HfAlSi (Cmcm); r2SCAN; formation energy: -0.51 eV per atom
CeS2I2 (P-1); r²SCAN+rVV10; formation energy: -1.29 eV per atom
Sr2P (Pnnm); GAM; formation energy: -0.43 eV per atom
MnZrO3 (R-3); r2SCAN; formation energy: -2.95 eV per atom
Nb5Ga3 (I4/mcm); PBEsol; formation energy: -0.37 eV per atom [expt.: formation enthalpy -212 kJ/mol, or -0.275 eV per atom (by direct synthesis calorimetry)]
Ba2NiAs2 (I4/mmm); PET-OMat-S (machine-learned potential); formation energy: -0.63 eV per atom
Ac2NiRhO6 (P21/c); r²SCAN+U; formation energy: -2.50 eV per atom
La2Ir4AuSb3 (P-4m2); r2SCAN; formation energy: -0.66 eV per atom
Hf2Ir (Fd-3m); PBEsol; formation energy: -0.67 eV per atom
C8H6IN (P-1); rVV10; formation energy: -0.05 eV per atom
Sr2RuAlS6 (Fm-3m); LDA (remark: doubtful: it includes the strain energy of another functional's geometry); formation energy: -1.07 eV per atom
Au2RuMoO6 (P2_1/m); r²SCAN+U; formation energy: -1.01 eV per atom
Cr8Mn4Si23 (C2); r2SCAN; formation energy: -0.23 eV per atom
ScPdIn2 (C2/m); vdW-DF2 (remark: doubtful: it includes the strain energy of another functional's geometry); formation energy: -0.35 eV per atom
MnFe7 (I4/mmm); r2SCAN (remark: doubtful: it includes the strain energy of another functional's geometry); formation energy: 0.11 eV per atom
MnCo3 (R-3m); PBEsol (remark: doubtful); formation energy: 0.02 eV per atom
Ru2O5 (C2/m); r2SCAN; formation energy: -0.94 eV per atom
LaMnPdGe2 (I-4m2); r2SCAN; formation energy: -0.80 eV per atom
TiSnSb (Fddd); r2SCAN; formation energy: -0.33 eV per atom
Ba3Rh (C2/m); r²SCAN+rVV10; formation energy: -0.19 eV per atom
BaTiO3 (P2_1/m); r²SCAN+rVV10 (remark: doubtful: it includes the strain energy of another functional's geometry); formation energy: -3.37 eV per atom [expt.: BaTiO3 (P4mm): formation enthalpy -1659.8 kJ/mol (298 K)]
(H6IO6)(HSO4) (P-1); r²SCAN+rVV10; formation energy: -0.92 eV per atom
Zr3Pd4Sb2As2 (I-42m); r2SCAN; formation energy: -0.81 eV per atom
Pb2SnTeSe2 (Cm); WC (remark: doubtful: it includes the strain energy of another functional's geometry); formation energy: -0.48 eV per atom
ordered ZrVSn0.5Ge0.5 (Imma); PBEsol; formation energy: -0.51 eV per atom
NaCdSbS3 (C2/c); r2SCAN; formation energy: -0.80 eV per atom
Ga6N2As3Sb (Pmm2); AM05; formation energy: -0.20 eV per atom
6H-perovskite Ba3FeIr2O9; r2SCAN; formation energy: -2.00 eV per atom
C7H5LaO7S (P-1); r²SCAN+rVV10; formation energy: -1.05 eV per atom
Sr7Pb3N2 (Cmmm); r2SCAN; formation energy: -0.79 eV per atom
ordered In0.8Ga0.2As (Imm2); optB88-vdW (remark: doubtful: it includes the strain energy of another functional's geometry); formation energy: -0.21 eV per atom
Mn2Hg2OF6 (Fd-3m); PBE+U; formation energy: -2.21 eV per atom